First-principles data

La₃CuAl₃Ge₂ (space group #189) by HISS+SOC → density of states N(E) averaged over approximately EF ± 0.2 eV 0.397 states/eV per atom
AgIn₃Sb₂Te₂ (space group #115) by r2SCAN+SOC (remark: The undoped crystal's own electrons and holes change the coefficient by 10 μV/K or more up to 10¹⁹ per cm³ at 300 K, up to 10¹⁹ at 600 K and up to 10²⁰ at 900 K, and the second set's often at heavier doping and lower temperature too. Those values, of which some even have their sign reversed, hang on the gap, and on giving electrons and holes the same relaxation time. r2SCAN usually makes a gap too narrow. HSE06 gives these bands a gap of 0.27 eV) → undoped Seebeck coefficient α at 300 K (scattering rate ∝ DOS) -64 uV/K, undoped Seebeck coefficient α at 600 K (scattering rate ∝ DOS) -42 uV/K, undoped Seebeck coefficient α at 900 K (scattering rate ∝ DOS) -32 uV/K
Mn₂Pt₅Cu (space group #139) by r²SCAN → average Bader volume of Mn 9.7 Å^3, average Bader volume of Pt 17.2 Å^3, average Bader volume of Cu 11.1 Å^3
Ga₇Se₁₀ (space group #155), p-type carriers by r2SCAN+SOC (remark: The holes are so heavy that they may hop rather than move in bands, which the calculation assumes) → Seebeck coefficient S at T = 300 K and doping concentration 1e+18 cm⁻³ 675 uV/K, Seebeck coefficient S at T = 300 K and doping concentration 1e+19 cm⁻³ 477 uV/K, Seebeck coefficient S at T = 300 K and doping concentration 1e+20 cm⁻³ 277 uV/K, Seebeck coefficient S at T = 300 K and doping concentration 1e+21 cm⁻³ 62 uV/K
Sc₂In₂AlN₅ (space group #160), at p = 2 GPa by DD-r2SCANH → calculated Eg^dir 3.683 eV
Al₂GeSiTe₆ (space group #8) by r2SCAN+rVV10 → magnetic moment 0.00 μB per atom
Mg₂CoNb₂O₈ (space group #15) by HSE06, on the structure from r2SCAN+U, of the electrons alone, at long wavelengths → linear birefringence 0.079, refractive index 2.035
C₁₀H₈N₄O₆V (space group #4) by r2SCAN+rVV10 → site-projected magnetic moment of V 0.62 μ_B
Cs2HfF6 (space group P-3m1), Nb on Hf's site by HSE06 → donor level (0/1+) above Ev 5.33 eV, donor level (0/1+) below Ec 4.25 eV, acceptor level (1-/0) above Ev 7.48 eV, acceptor level (1-/0) below Ec 2.10 eV, double acceptor level (2-/1-) above Ev 9.17 eV, double acceptor level (2-/1-) below Ec 0.41 eV
YScAs (space group #129) by HISS → calculated bandgap 0.00 eV
Au (space group Fm-3m), no spin by r²SCAN → cell volume per atom 17.6 Å^3/atom [experiment: Au (Fm-3m): volume = 16.96 Å³/atom (diffraction)]
film of Co₂Al₉(001) [P2₁/c] on NbC(100) [Fm3̄m] by r2SCAN+rVV10 → work of separation W_sep 2.19 J/m^2, minimum interfacial distance 2.14 Å, contact potential difference Φ(Co₂Al₉) − Φ(NbC) 0.41 eV
Co₃Ni₃Sn₂ (space group #6) by MACE-MPA-0 (machine-learned potential) → cell volume per atom 13.0 Å^3/atom
La₃BeAlS₇ (space group #173), Si substituting for Al (SiAl) by DD-RSH-CAM (remark: further charges may be stable) → transition level (1-/1+) above Ev 1.98 eV, transition level (1-/1+) below Ec 1.34 eV
Fe₂PdPt (space group #119) by EAM (force field) → cell volume per atom 12.9 Å^3/atom
a-Ge–Sb–Te (6 at.% Ge, 40 at.% Sb and 54 at.% Te) by r2SCAN+rVV10 (remark: a learned potential made the glass; its conductivities tend to be high) → k_min(300 K) in the Cahill-Pohl model 0.23 W m-1 K-1, glass-limit thermal conductivity from Cahill's formula for T ≫ ΘD 0.23 W m-1 K-1, longitudinal sound velocity 2.15 km s⁻¹, transverse sound velocity 1.15 km s⁻¹
CuCrO2 (space group C2/m) by r2SCAN+U → EFG Vzz (Cu) -7.97 ×10²¹ V/m², EFG asymmetry parameter η at the Cu site 0.00, absolute value of the nuclear quadrupole coupling constant of copper 42.4 MHz, highest-frequency Cu NQR line 21.2 MHz, EFG Vzz (Cr) 1.48 ×10²¹ V/m², EFG asymmetry parameter η at the Cr site 0.32
Fr₂KMn₂F₇ (space group #139) by HSE06 → maximum absolute local magnetic moment on Mn (atomic-sphere integration) 4.22 μ_B
AlCrS₃ (space group #62) by r²SCAN → shortest Al–S distance 2.23 Å, shortest Cr–S distance 2.42 Å
YCuGa (space group #12) by r²SCAN → λ at the reflectance dip 420 nm, reflectance R(λ_dip) 37 %
RbLiCuAs (space group #11), +2% isotropic strain within the (001) plane by TASK (remark: doubtful) → harmonic mean of the directional hole effective masses 0.364 mₑ
La₂Ag₃Sn₂ (space group #12) by r²SCAN → E_f -0.51 eV per atom
yttrium ultraphosphate (space group #15) by r²SCAN → bulk modulus 62 GPa
layered double perovskite Cs₄Bi₂MnCl₁₂ by r2SCAN+U+rVV10 → calculated SOC-corrected band gap 2.60 eV
CmAsO₄ (space group #88) by r²SCAN → electron effective mass for density of states calculations 0.49 mₑ, 300 K effective density of conduction-band states NC 8.7e+18 per cm³, energy of the next same-spin conduction band above the lowest conduction band 0.64 eV, hole effective mass mp* 7.0 mₑ, hole density-of-states effective mass 13 mₑ, effective density of states in the valence band at 300 K 1.2e+21 per cm³
C₄H₁₀K₂O₁₂P₄Zn₂ (space group #2) by r2SCAN+rVV10 → elastic constant C44 19.7 GPa, elastic constant C55 27.0 GPa, elastic constant C66 26.9 GPa, elastic constant C14 3.5 GPa, elastic constant C15 0.0 GPa, elastic constant C16 2.4 GPa
ZnBeO₂ (space group #122), p-type carriers by r2SCAN+SOC → Seebeck coefficient S at T = 600 K and doping concentration 1e+18 cm⁻³ 798 uV/K, Seebeck coefficient S at T = 600 K and doping concentration 1e+19 cm⁻³ 600 uV/K, Seebeck coefficient S at T = 600 K and doping concentration 1e+20 cm⁻³ 405 uV/K, Seebeck coefficient S at T = 600 K and doping concentration 1e+21 cm⁻³ 224 uV/K
Hf₂ZrVSe₈ (space group #12) by rev-vdW-DF2 → density of states N(E) averaged over approximately EF ± 0.4 eV 0.386 states/eV per atom, spin polarization near EF 62.83 %, largest atomic spin magnetic moment 1.230 μ_B
ThFeC (space group #131), double counting: fixed, bands: pbesol, kelvin: 600 by PBEsol+DMFT at 600 K with a fixed double counting, paramagnetic → DMFT-calculated electronic gap of the paramagnet 0.0 eV, mass enhancement m*/m from DFT+DMFT 2.10, Sommerfeld coefficient γ per formula unit from DMFT 14.4 mJ/(mol K²), maximum single-axis long-lived local moment of the paramagnetic phase from DMFT 0.80 μ_B, maximum instantaneous local moment along a single axis (DMFT) 1.92 μ_B
Y₃MgAgAu₂In₂ (space group #38) by r²SCAN → plasma frequency 3.75 eV, √⟨v_F²⟩ 5.05 ×10⁵ m/s, product of resistivity and mean free path 18.9 ×10⁻¹⁶ Ω m², minimum plasma energy ħω_p 2.64 eV, maximum plasma energy ħω_p 5.30 eV, ρλ along the most favorable axis 9.78 ×10⁻¹⁶ Ω m²
Zr3Be4Bi2 (space group P-3m1) by r2SCAN+rVV10 → E_f -0.17 eV per atom
CoGa4 (space group R-3m), (0001) surface, ending in Ga over Ga and Co by r²SCAN → surface energy γ 1.21 J/m^2